DFT results

## CsGaTi2O6 (Immm)
r2SCAN+rVV10 results
mass density: 4.57 g/cm³
decomposition energy ΔE_d (compound minus competing phases): 20 meV/atom
atomization energy per atom: 5.96 eV per atom

## Tl₃BS₃ (No. 11)
r2SCAN results
mass density: 6.56 g/cm³
decomposition energy ΔE_d (compound minus competing phases): -17 meV/atom
atomization energy per atom: 3.56 eV per atom

## ThIr (No. 62)
PBEsol results
constant-volume pressure rise per kelvin at 300 K from DFT-PBEsol: 2.64 MPa/K
abs((∂p/∂T)_V) (PBEsol, 300 K): 2.64 MPa/K

## SnCl₂ (No. 38)
optB86b-vdW results
computed smallest direct gap: 2.82 eV
experiment: SnCl2 (Pnma): band gap = 3.9 eV

## K₄Si₃B₃O₁₂Cl (No. 218)
r2SCAN+rVV10 results
frequency of the lowest Γ-point optical mode: 35 cm^-1
max. Gamma-point phonon frequency (incl. LO/TO splitting): 1169 cm^-1

## CaMgCu2As2 (P21/m)
r2SCAN results
mass density: 5.28 g/cm³
decomposition energy ΔE_d (compound minus competing phases): 43 meV/atom
atomization energy per atom: 3.56 eV per atom

## GaAs, -1.2% uniaxial strain along [110]
rSCAN results
volume: 22.8 Å^3/atom
experiment: unstrained GaAs (F-43m): volume = 22.59 Å³/atom (diffraction)

## orthorhombic perovskite CuSeO₃
r2SCAN results
spin polarisation of the current along its most favourable direction: 0.0 %
maximum altermagnetic splitting ΔE_max: 0.00 eV
avg. altermagnetic splitting ΔE_avg: 0.000 eV

## Cs2Pb2S3 (Cm)
HSE06 results
computed E_gap: 2.73 eV

## RhAsS (No. 198)
r2SCAN+rVV10 results
volume: 16.2 Å^3/atom

## BaZnO₂ (No. 63), ion: Mn2+
a hybrid's calculation of manganese's light (HSE06 ΔSCF on r2SCAN+U's structure, scaled to measurement) results
emission energy E_em of Mn²⁺: 2.12 eV

## 6H-SiC (No. 186), started as P63mc (form 2)
LDA results
computed E_gap: 1.97 eV
experiment: band gap = 2.86 eV (α (mainly 6H), 298 K)